Computed values

compound; symmetry; method; direction-averaged CLTE at 300 K [10⁻⁶/K]; Grüneisen γ(300 K); Cp(300 K) [J/(mol K)]; S at 298.15 K [J/(mol K)]; lab value
IrRu; Pmma; PBEsol; 5.825; 2.235; 48.62; 62.24; -
La3YSe4; Pm-3m; PET-OMAD-S (machine-learned potential); 16.30; 2.052; 199.04; 324.72; -
Ba2Ge; Fm-3m, No. 225; r2SCAN; 16.88; 1.179; 75.21; 154.62; -
Rh3MgIn2; P-3m1, No. 164; PBEsol; 9.964; 1.952; 144.18; 196.74; -
TaNi3; Fmmm; PBEsol; 8.509; 1.911; 95.28; 118.72; -
B1 barium telluride (BaTe); -; PET-OMAD-S (machine-learned potential); 17.65; 1.638; 50.54; 101.92; standard entropy = 99.6 J/(mol K) (298 K)
B3 zinc oxide (ZnO); -; PBEsol; 3.492; 0.541; 40.24; 45.10; "ZnO (P63mc): linear thermal expansion coefficient = 4 10⁻⁶/K (average coefficient), Grüneisen parameter = 0.81, heat capacity = 40.8 J/(mol K) (291 K); ZnO (zincite, P63mc): standard entropy = 43.9 J/(mol K) (298 K)"
rocksalt strontium sulfide (SrS); -; r2SCAN; 12.88; 1.431; 48.00; 67.40; linear thermal expansion coefficient = 14 10⁻⁶/K (rock salt, 298 K), heat capacity = 48.7 J/(mol K) (298 K), standard entropy = 68.2 J/(mol K) (298.15 K, evaluated compilation)